NbIr (Pmma)
functional: PET-OMAD-S (machine-learned potential)
volume: 15.6 Å^3/atom
experimental value: NbIr (P4/mmm): volume = 15.67 Å³/atom (diffraction)

K$_5$Na$_3$Pt$_4$As$_8$ (Amm2)
functional: r2SCAN+rVV10
volume: 21.9 Å^3/atom

Ba$_5$Nb$_4$O$_{15}$ (P-3m1)
functional: r2SCAN+rVV10
volume: 14.2 Å^3/atom
experimental value: volume = 14.28 Å³/atom (298 K, diffraction)

Ga(NH$_3$)F$_3$ (Aem2)
functional: HSE06+D3
volume: 9.0 Å^3/atom
experimental value: volume = 9.14 Å³/atom (diffraction)

GdCo$_2$NiB$_2$ (Cmmm)
functional: DFT-r2SCAN
volume: 10.9 Å^3/atom

chalcopyrite AgInTe$_2$
functional: DFT-PBEsol
volume: 33.0 Å^3/atom
experimental value: volume = 33.02 Å³/atom (diffraction)

famatinite-type Cu$_3$AsSe$_4$, ε_[001] = -0.75%, uniaxial
functional: DFT-PBEsol
volume: 21.0 Å^3/atom

Hg3TiMoO2F8 (Pc)
functional: DFT-r2SCAN
volume: 17.3 Å^3/atom

fluorite ThO$_2$
functional: r2SCAN+rVV10
volume: 14.5 Å^3/atom
experimental value: volume = 14.63 Å³/atom (diffraction)

Cu$_2$AlGaO$_4$ (P312)
functional: MACE-MPA-0 (machine-learned potential)
volume: 10.9 Å^3/atom

diamond-cubic Ge (Fd-3m), at 6 GPa
functional: Tersoff (force field)
volume: 21.1 Å^3/atom
experimental value: Ge (Fd-3m) at ambient pressure: volume = 22.63 Å³/atom (298 K, diffraction)

Na$_3$Tl$_2$Bi$_3$ (Cmcm)
functional: r2SCAN+rVV10
volume: 30.9 Å^3/atom

LaAgAuTl (F-43m)
functional: DFT-PBE
volume: 24.5 Å^3/atom

RuIr (P-6m2)
functional: DFT-PBEsol
volume: 13.7 Å^3/atom

CaSn$_2$Sb$_2$ (P-3m1)
functional: PET-OMAD-S (machine-learned potential)
volume: 30.6 Å^3/atom

Na$_2$O$_2$ (P-62m)
functional: r2SCAN+rVV10
volume: 12.0 Å^3/atom
experimental value: volume = 12.40 Å³/atom (diffraction)

rhombohedral K$_2$Sn$_2$O$_3$
functional: DFT-r2SCAN
volume: 21.3 Å^3/atom
experimental value: volume = 21.28 Å³/atom (diffraction)

YGaN$_2$ (P-4m2), pressurized to 2.5 GPa
functional: DFT-PBEsol
volume: 14.2 Å^3/atom

Li5CdGeBi (R3m)
functional: DFT-HSE06
volume: 17.6 Å^3/atom

CsRb(BF$_4$)$_2$ (R-3m)
functional: DFT-r2SCAN
volume: 16.7 Å^3/atom

Ru$_3$Al (Immm)
functional: PET-OMat-S (machine-learned potential)
volume: 13.7 Å^3/atom

BaB$_2$O$_4$ (R3c)
functional: DFT-r2SCAN
volume: 13.8 Å^3/atom
experimental value: volume = 13.84 Å³/atom (123 K, diffraction)

Cu3Ni (P-6m2)
functional: PET-OMAD-S (machine-learned potential)
volume: 11.0 Å^3/atom

TiSiC$_2$ (P-4m2)
functional: PET-MAD-S 1.6 (machine-learned potential)
volume: 11.7 Å^3/atom

zinc-blende GaP (F-43m), -1.6% biaxial strain in the (001) plane
functional: PET-OMAD-S (machine-learned potential)
volume: 19.8 Å^3/atom
experimental value: unstrained GaP (F-43m): volume = 20.24 Å³/atom (diffraction)

Ba$_4$HgGa (P4/mmm)
functional: DFT-r2SCAN
volume: 45.0 Å^3/atom

Li$_2$SbAs (P2$_1$/c)
functional: DFT-r2SCAN
volume: 21.0 Å^3/atom

LaIn2 (P6/mmm)
functional: DFT-r2SCAN
volume: 28.3 Å^3/atom

KBaSb (F-43m)
functional: DFT-r2SCAN
volume: 46.7 Å^3/atom

Rb$_4$Br$_3$F (Pm-3m)
functional: DFT-PBEsol
volume: 37.0 Å^3/atom

o-CsCu$_5$S$_3$
functional: r2SCAN+rVV10
volume: 18.2 Å^3/atom
experimental value: volume = 18.95 Å³/atom (300 K, diffraction)

Mg$_2$ScNbO$_6$ (R3)
functional: DFT-PBEsol
volume: 10.9 Å^3/atom